DFT results

We ran r²SCAN on VRu3 [Pmm2, no. 25] and found that its permittivity at 633 nm (ε1) is -0.80 and its permittivity at 633 nm (ε2) is 48. We ran r²SCAN on BaLa2MgRu [P4/mmm, no. 123] and found that its field gradient Vzz (Ba) is 4.94 ×10²¹ V/m², its field gradient's asymmetry (Ba) is 0.00, its quadrupole coupling size (Ba) is 28.2 MHz, its highest NQR line (Ba) is 14.1 MHz, its field gradient Vzz (La) is -4.30 ×10²¹ V/m² and its field gradient's asymmetry (La) is 0.21. When CaMgCoF6 [P-31c, no. 163] is calculated with r2SCAN+U, the bulk over shear modulus is 2.33, the longitudinal sound speed is 6.16 km/s, the transverse sound speed is 3.22 km/s, the mean sound speed is 3.60 km/s, the Debye temperature is 458 K and the minimum lattice thermal conductivity is 1.3 W/(m K). When electrons in Na2AuBi [Cmcm] is calculated with r2SCAN + SOC (remark: The undoped crystal's own electrons and holes change the coefficient by 10 μV/K or more up to 10¹⁸ per cm³ at 300 K, up to 10¹⁹ at 600 K and up to 10²⁰ at 900 K, and the second set's often at heavier doping and lower temperature too. Those values hang on the gap, and on giving electrons and holes the same relaxation time. r2SCAN usually makes a gap too narrow. HSE06 gives these bands a gap of 0.39 eV), the highest power factor over relaxation time (300 K) is 8.5 ×10¹⁰ W/(m K² s), the highest power factor over relaxation time (600 K) is 29 ×10¹⁰ W/(m K² s) and the highest power factor over relaxation time (900 K) is 56 ×10¹⁰ W/(m K² s). When CaTl3 [Pm-3m, no. 221] is calculated with r2SCAN+rVV10, the density is 9.93 g/cm³, the energy above competing phases is -15 meV/atom, the cohesive energy is 2.62 eV/atom and the states at Fermi level is 0.47 per eV per atom. We ran r2SCAN+U on pyrochlore Er2V2O7 (remark: 4f levels left out) and found that its energy above hull is 37 meV/atom, its density is 7.43 g/cm³ and its net moment without 4f moments is 2 μB per formula unit. We ran r²SCAN on Cu2Al2Te3S [C2, no. 5] and found that its shear modulus is 29 GPa and its Young's modulus is 76 GPa. We ran r2SCAN+rVV10 on amorphous Hf70Sc30 oxynitride with 50% N (remark: a learned potential made the glass) and found that its mean Born charge (Hf) is 4.75 e, its mean Born charge (N) is -3.32 e, its mean Born charge (O) is -2.72 e and its mean Born charge (Sc) is 3.80 e. When Sb-121 Mossbauer data on Rh2ZrSb [P63/mmc, no. 194] is calculated with r²SCAN, the isomer shift against InSb (Sb) is 2.77 mm/s, the quadrupole coupling (Sb) is -6.85 mm/s, the field gradient Vzz (Sb) is 15.6 ×10²¹ V/m² and the field gradient's asymmetry (Sb) is 0.00. We ran r²SCAN on Na2BeSiO4 [P21/c, no. 14] and found that its volume is 10.7 Å³ per atom. When Na2BeSiO4 (Pca21) is measured, the volume is 10.51 Å³/atom (diffraction). When Ag8Cu [P-3m1] is calculated with SevenNet-l3i5 (machine-learned potential), the volume is 17.4 Å³ per atom. When PdAsO4 [Pnc2, no. 30] is calculated with r²SCAN, the Neel temperature is 140 K, the mean field temperature is 197 K, the Curie Weiss temperature is -90 K, the magnon bandwidth is 130 meV, the fastest magnon speed is 59 km/s and the slowest magnon speed is 17 km/s. We ran r2SCAN+rVV10 with HSE06 band edges on tetragonal InGaAs2(100) [zincblende (110)]/monoclinic XeF3(010) and found that its valence offset (film less substrate) is 3.17 eV and its conduction offset (film less substrate) is -0.51 eV. When GaSnCl3 [R-3, no. 148] is calculated with r2SCAN+rVV10, the energy of formation is -1.01 eV per atom. We ran r2SCAN+rVV10 on RbKOsCl6 [P312] and found that its electron density of states mass is 11 m_e, its effective density of conduction states at 300 K is 9.3e+20 per cm³, its distance to the next conduction band of its spin is 0.00 eV, its hole mass is 27 m_e, its hole density of states mass is 13 m_e and its effective density of valence states at 300 K is 1.1e+21 per cm³. We ran r2SCAN+rVV10 on Si28.4P4.2O67.4 glass (remark: a learned potential made the glass; the cells have voids) and found that its harmonic heat capacity (500 K) is 0.966 J/(g K) and its harmonic heat capacity (600 K) is 1.03 J/(g K). We ran r²SCAN on Cu2Au8Sn [C2/m, no. 12] and found that its colour CIELAB (L*) is 84, its colour CIELAB (a*) is 5, its colour CIELAB (b*) is 7 and its colour CIELAB (C*) is 9. When RhPt2Cd [C2/m, no. 12] is calculated with HSEsol, the volume is 15.1 Å³ per atom. We ran r²SCAN on NbFe2Pt3 [P4/mmm, no. 123] and found that its mean interband ε2 from 800 to 2500 nm is 50. We ran r²SCAN on Ba4GeN4 [P-1, no. 2] and found that its bulk modulus is 57 GPa. We ran r2SCAN+rVV10 on CsS2 [I-42d, no. 122] and found that its energy of formation is -0.84 eV per atom. When Zr6MnRu5 [Immm] is calculated with r²SCAN, the absorption of a small sphere in water (400 to 700 nm) is 9.4 μm²/μm³ and the absorption of a small sphere in water (700 to 1350 nm) is 4.4 μm²/μm³. When 14H-carborundum [P3m1, no. 156] is calculated with r²SCAN, the energy above hull is 0.0 meV/atom, the cohesive energy is 6.44 eV/atom and the density is 3.22 g/cm³. Measurements on SiC (phase not stated) find a cohesive energy of 1190 kJ/mol and a density of 3160 kg/m³ (293 K, high purity). We ran r²SCAN on Zn17In2 [R-3m, no. 166] and found that its mean Bader basin volume (Zn) is 15.2 Å³ and its mean Bader basin volume (In) is 23.2 Å³. When Sc5TiIn6 [Immm, no. 71] is calculated with r²SCAN, the elastic constant (C11) is 130 GPa, the elastic constant (C12) is 56.3 GPa, the elastic constant (C13) is 35.2 GPa, the elastic constant (C22) is 120 GPa, the elastic constant (C23) is 55.0 GPa and the elastic constant (C33) is 130 GPa. We ran r²SCAN on La4CuAg [P4/mmm] and found that its volume is 30.2 Å³ per atom. When Zr2AgIn2 [C2/m, no. 12] is calculated with r²SCAN, the mean Bader charge (Zr) is 0.89 e, the mean Bader charge (Ag) is -0.81 e and the mean Bader charge (In) is -0.48 e. We ran the Bethe-Salpeter equation (on r2SCAN's bands) on KCa3Al3Ge3O14 [Cm, no. 8] (gap: G0W0) and found that its binding energy of the lowest singlet exciton by the Bethe-Salpeter equation is 0.718 eV, its height of the first bright exciton above the lowest singlet is 0.000 meV, its separation of the lowest singlet from the first that isn't dark is 0.000 meV, its total oscillator strength of the first bright exciton is 0.18 per nm³, its best-polarised oscillator strength of the first bright exciton is 0.5 per nm³ and its height of the lowest singlet exciton above the lowest triplet is 122.7 meV. When Ba2Cu2AlF11 [P32, no. 145] is calculated with r²SCAN, the bulk over shear modulus is 2.43, the longitudinal sound speed is 4.45 km/s, the transverse sound speed is 2.29 km/s, the mean sound speed is 2.57 km/s, the Debye temperature is 320 K and the minimum lattice thermal conductivity is 0.88 W/(m K). When ScAlN2 [Pmc21, no. 26] is calculated with GW (G0W0 from r2SCAN), the theoretical band gap is 4.50 eV. We ran r²SCAN on Nb2Ru3Si2 [R3m, no. 160] and found that its highest polar longitudinal frequency is 352 cm-1. We ran dielectric-dependent PBE0 on amorphous PrYO3/4H-SiC (remark: a learned potential made the glass; 4f levels left out) and found that its theoretical insulator gap is 5.38 eV.